Task: estimate the PET-OMat-S (machine-learned potential) result for a vanadium substitutional in face-centered cubic Au (sublattice concentration 1/27).
Answer: substitution energy E_sub 0.1 eV

Task: estimate the r2SCAN result for Ga4Pt2CaSr [Amm2, orthorhombic].
Answer: elastic stiffness constant C44 23.8 GPa, elastic stiffness constant C55 28.7 GPa and elastic stiffness constant C66 60.0 GPa

Q: What does r2SCAN+rVV10 give for IrTa2S6 [C2/m, monoclinic]?
A: The reflectivity (450 nm) is 31 %, the reflectivity (550 nm) is 33 %, the reflectivity (633 nm) is 31 % and the reflectivity (650 nm) is 31 %.

Q: What does r2SCAN+rVV10 give for zircon-type CaCrO4(110) covered by chalcopyrite MgGeAs2(100)?
A: The interface separation energy is 0.700 J/m^2, the shortest film–substrate distance is 1.85 angstrom and the interface dipole potential is -0.828 eV.

Q: What does r2SCAN+rVV10 shifted to the HSE06 gap give for C8H5BrO4 [P-1, triclinic]?
A: The long-wavelength index of refraction is 1.83, the high-frequency dielectric constant is 3.34, the 589 nm refractive index is 1.89, the static electronic birefringence is 0.461, the 589 nm birefringence is 0.516 and the Abbe coefficient is 19.

Task: estimate the r2SCAN+U result for Mo3KCs2F12 [R-3m, rhombohedral].
Answer: total magnetic moment per atom 0.2 Bohr magnetons per atom

Task: estimate the r2SCAN result for the (010) surface of Ti2S3 [C2/m].
Answer: specific surface energy 0.6 J/m^2

Experimentally, Al2Yb (Fd-3m) has a = 7.877 Å (Cu2Mg type).
Q: What does r2SCAN+rVV10 give for C15 Al2Yb?
A: The cell length a is 7.801 angstrom.

Q: What does r2SCAN give for Cu8Ir [I4/mmm, tetragonal]?
A: The N(E_F) is 0.41 per eV per atom.

Q: What does AFQMC give for Sr2SiGeN4 [I-4]?
A: The cohesive energy E_c is 4.949 eV/atom.

Q: What does PBEsol give for AlV2 [Fmmm, orthorhombic]?
A: The E_form is -0.1 eV/atom.

Experiment gives SnBaO3 (cubic perovskite, Pm-3m) an electronic permittivity of 3.3 (single crystal) and a refractive index of 2.35 (single crystal, at 355 nm).
Q: What does PBEsol give for SnBaO3 [Cmcm, orthorhombic]?
A: The softest optical mode frequency at q = 0 (negative if unstable) is -89.70 cm^-1, the orientationally averaged electronic relative permittivity ε_r,∞ is 4.519 and the long-wavelength refractive index n_∞ averaged over polarisation directions is 2.126.

Q: What does r2SCAN give for CuAgF6 [R-3, rhombohedral]?
A: The Ag root mean square displacement (1D RMSD) at 298 K is 0.075 angstrom, the Cu root mean square displacement (1D RMSD) at 298 K is 0.075 angstrom and the F root mean square displacement (1D RMSD) at 298 K is 0.110 angstrom.

Q: What does r2SCAN give for β-Na2S2 [P6_3/mmc, hexagonal]?
A: The in-plane electron effective mass m*_ab is 0.77 m_e and the electron effective mass m_e* along the c direction is 0.38 m_e.

Task: estimate the r2SCAN result for Pt2PdLa [P4/mmm, tetragonal].
Answer: N(E_F) 0.31 per eV per atom

Task: estimate the r2SCAN result for FeAgS2 [I-4, tetragonal].
Answer: E_form -0.4 eV/atom

Task: estimate the r2SCAN with HSE06 band edges result for vanadium at the titanium position in Ti2Sm2O5S2 [I4/mmm, tetragonal] (at the chemical potential limit most favorable to the defect).
Answer: E_f(q = 0, E_F = E_VBM) 0.51 eV and E_f(q = -1, E_F = E_VBM) 1.72 eV

Task: estimate the r2SCAN+rVV10 result for AlSb2Se2Cl4 [P-1, triclinic].
Answer: hull distance 0.0 meV atom⁻¹, cohesive energy E_c 3.32 eV/atom, crystal density 3.63 g/cm^3 and ΔE_f with SOC -1.095 eV/atom

Task: estimate the r2SCAN result for CrY3S6 [Pnnm, orthorhombic] (calculated at 300 K).
Answer: lattice thermal conductivity along the a axis within a single 100 nm grain 1.3 W/m·K, lattice thermal conductivity along the b axis within a single 100 nm grain 1.5 W/m·K and κ_L ∥ c (within one 100 nm grain) 4.1 W/m·K

Task: estimate the B3PW91 result for CaMg2AsBi [P3m1, trigonal].
Answer: theoretical lowest direct band-gap energy E_dir 1.581 eV

Task: estimate the PET-MAD-S 1.6 (machine-learned potential) result for Cd4MgS5 [R3m, rhombohedral] (under biaxial strain of -3.6% in the (11-20) plane, other dimensions fixed) (remark: without LO-TO splitting).
Answer: top zone-centre optical mode 407 cm^-1

Task: estimate the r2SCAN result for Zr3GaN2 [P6_3/mmc, hexagonal].
Answer: color coordinate L* 83, color coordinate a* -2, CIELAB b* 3 and C* (CIELAB color) 3

Experiment gives CuO (C2/c) an ordered moment of 0.64 μB (for Cu).
Task: estimate the r2SCAN0 result for monoclinic CuO.
Answer: Cu spin moment 0.75 Bohr magnetons

Q: What does r2SCAN give for the 193Ir Mössbauer spectrum of Pt2IrRh4Ni2 [C2/m, monoclinic]?
A: The δ(Ir) relative to metallic Ir is 0.24 mm/s.